Simulation summary

TcCs$_2$ICl$_5$ (I4mm) by r²SCAN+rVV10 → energy above the ground-state hull 18 meV atom⁻¹, atomization energy per atom 3.45 eV/atom, density ρ 3.90 g/cc, E$_{form}$ (SOC) -1.642 eV/atom
ErCrO$_5$H (P2$_1$/c) by r2SCAN → E$_f$ -2.43 eV/atom
CoPO$_3$F·3H$_2$O (P-1), (101)-oriented surface, top layer O, then FH, from the bulk band edges by r²SCAN+U+rVV10 → surface electron affinity χ 2.70 eV
Ga$_3$Ni$_4$Sr$_2$Si (P-4m2) by r2SCAN → unscreened Drude plasma frequency ħω_p 4.15 eV, lowest of the three principal unscreened plasma energies 2.77 eV, lowest volume plasmon energy E$_p$ 13.15 eV, quasi-static Q$_{LSPR}$ (−ε$_1$/ε$_2$) at 633 nm 0.69, percentage of solar radiation absorbed by an opaque slab 34 %, T$_{vis}$ of a 10 nm film 35 %
C$_6$H$_{16}$GaNO (P2$_1$) by r²SCAN+rVV10 → principal EFG component V$_{zz}$ at the N site -6.06 ×10²¹ V/m², EFG asymmetry parameter η at the N site 0.61, N quadrupolar coupling constant C$_Q$ (absolute value) 3.00 MHz, maximum nitrogen nuclear quadrupole resonance (NQR) frequency 2.70 MHz, principal EFG component V$_{zz}$ at the Ga site -15.7 ×10²¹ V/m², EFG asymmetry parameter η at the Ga site 0.86
Li2S (Pnma) by MACE-MPA-0+D3(BJ) (machine-learned potential) → mean atomic volume 13.6 Å3/atom [experiment: Li2S (Fm-3m): volume 15.62 Å³/atom (diffraction)]
SnSc$_2$O$_5$ (P2$_1$/c) by r²SCAN+rVV10 → magnetic moment per atom 0.00 Bohr magnetons per atom
W$_3$Zr$_2$Nb$_3$ (Immm) by PBEsol → DOS near E$_F$ (about ±0.2 eV) 1.071 states/eV per atom, shear modulus (VRH average) 49.04 GPa, modulus of elasticity (Hill average) 134.9 GPa, ν$_{VRH}$ 0.376, longitudinal sound speed in the polycrystalline material 4.544 km/s, polycrystalline transverse sound velocity 2.026 km/s
CsCl-type PdCa, neutral vacant Ca site, 32-atom cell, Ca-rich by r2SCAN (remark: doubtful) → formation energy E$_f$ 2.80 eV
MnSrSbO$_6$ (P312) by r²SCAN+U → O 2p electron count per atom (filled states) 5.0, centre of gravity of the occupied O 2p states with respect to the Fermi energy -2.12 eV
AuPd$_8$As$_2$ (C2/m) by r2SCAN → unscreened plasma frequency 3.80 eV, √⟨v_F²⟩ 4.61 ×10⁵ m/s, ρ$_0$ × λ 16.9 ×10⁻¹⁶ Ω m², min. plasma freq. 3.67 eV, maximum Drude plasma frequency 4.01 eV, ρ$_{0λ}$ along the best axis 15.0 ×10⁻¹⁶ Ω m²
Sn$_4$AuFr$_3$ (Pmmn) by r2SCAN → energy above the ground-state hull 0.0 meV atom⁻¹, density ρ 6.09 g/cc, E$_{form}$ (SOC) -0.379 eV/atom
3R-MoSeS, holes by HSE06+SOC → Seebeck coefficient S at T = 600 K and doping concentration 1e+18 cm⁻³ 549 μV K⁻¹, Seebeck coefficient S at T = 600 K and doping concentration 1e+19 cm⁻³ 352 μV K⁻¹, Seebeck coefficient S at T = 600 K and doping concentration 1e+20 cm⁻³ 168 μV K⁻¹, Seebeck coefficient S at T = 600 K and doping concentration 1e+21 cm⁻³ 58 μV K⁻¹
VScLa$_2$S$_6$ (P2$_1$/c) by r2SCAN → average electron effective mass 1.00 m₀
WC-type RuB, -1% biaxial strain in the (10-10) plane by AM05 → mean atomic volume 9.7 Å3/atom
Ga$_3$V$_8$ (C2/m) by r2SCAN → mean atomic volume 13.7 Å3/atom
ramsdellite TiO$_2$ (Pnma) by SCAN+rVV10 → calculated bandgap 2.92 eV [experiment: TiO2 (phase not stated): band gap 3.2 eV]
Pu$_3$DyNa$_4$S$_8$ (R-3m) by r2SCAN → Pu spin moment magnitude (with SOC, without 4f moments) 4.56 Bohr magnetons, net spin magnetic moment with spin-orbit coupling, excluding 4f moments 14.54 μB per formula unit
cubic Lu$_2$Ge$_2$O$_7$, electrons by HSE06+SOC → Seebeck coefficient S at room temperature and doping concentration 1e+18 cm⁻³ -350 μV K⁻¹, Seebeck coefficient S at room temperature and doping concentration 1e+19 cm⁻³ -165 μV K⁻¹, Seebeck coefficient S at room temperature and doping concentration 1e+20 cm⁻³ -46 μV K⁻¹
Sn$_2$Cd$_2$Sb$_3$P (C2) by r²SCAN+SOC (remark: The undoped crystal's own electrons and holes change the coefficient by 10 μV/K or more up to 10¹⁸ per cm³ at 300 K, up to 10¹⁹ at 600 K and up to 10²⁰ at 900 K, and the second set's often at heavier doping and lower temperature too. Those values, of which some even have their sign reversed, hang on the gap, and on giving electrons and holes the same relaxation time. r2SCAN usually makes a gap too narrow. HSE06 gives these bands a gap of 0.26 eV) → relaxation-time-normalized conductivity at room temperature (undoped, third-highest principal value) 0.19 ×10¹⁸ per Ω m s, relaxation-time-normalized conductivity at 600 K (undoped, third-highest principal value) 0.67 ×10¹⁸ per Ω m s, relaxation-time-normalized conductivity at 900 K (undoped, third-highest principal value) 1.4 ×10¹⁸ per Ω m s
Cs$_3$TeO$_4$H (P-43m) by B1WC → calculated bandgap 1.88 eV
GaFe$_8$Ta$_3$ (P3m1) by r2SCAN → principal EFG component V$_{zz}$ at the Ga site -0.17 ×10²¹ V/m², EFG asymmetry parameter η at the Ga site 0.00, Ga quadrupolar coupling constant C$_Q$ (absolute value) 0.698 MHz, maximum gallium nuclear quadrupole resonance (NQR) frequency 0.349 MHz
Li7H5O (Cmcm) by r²SCAN shifted to the HSE06 gap → RI at 589 nm (along a) 1.86, refractive index for 589 nm light polarised parallel to the b-axis 1.88, refractive index at 589 nm for light polarized along c 1.87
P4/nmm SnO(001) on P21/c La2Si2O7(011) by r²SCAN+rVV10 with HSE06 band edges → band offset VBM(SnO) − VBM(La$_2$Si$_2$O$_7$) 1.82 eV, band offset CBM(SnO) − CBM(La$_2$Si$_2$O$_7$) -4.89 eV